PBE run on BaCd2P2 (P-3m1, no. 164) finished: volume per atom = 26.2 A^3/atom
CHGNet 0.3.0 (machine-learned potential) run on antifluorite Na2Se finished: volume per atom = 26.9 A^3/atom; vs observed: volume = 26.31 Å³/atom (diffraction)
r²SCAN run on Be2SiO4 (R-3) finished: volume per atom = 8.8 A^3/atom; vs observed: volume = 8.82 Å³/atom (diffraction)
LDA run on Sr (Im-3m, no. 229) finished: volume per atom = 47.6 A^3/atom; vs observed: Sr (Fm-3m): volume = 56.32 Å³/atom (diffraction)
r²SCAN run on AcGe (Cmcm) finished: volume per atom = 30.2 A^3/atom
r²SCAN run on ScNi2H6 (P63/mcm, no. 193), spin-unpolarized finished: volume per atom = 6.9 A^3/atom
r²SCAN run on VSiB (Pnma, no. 62) finished: volume per atom = 10.0 A^3/atom
PET-OMAD-S (machine-learned potential) run on TaP (P-6m2) finished: volume per atom = 15.5 A^3/atom
PBE run on Ba2YSc3O8 (P4/mmm, no. 123) finished: volume per atom = 14.5 A^3/atom
rev-vdW-DF2 run on HfBe2H (P-6m2) finished: volume per atom = 9.8 A^3/atom
r²SCAN run on CuZnSTe (R3m, no. 160) finished: volume per atom = 22.1 A^3/atom
r²SCAN run on TmAlO3 (Pnma, no. 62) finished: volume per atom = 9.9 A^3/atom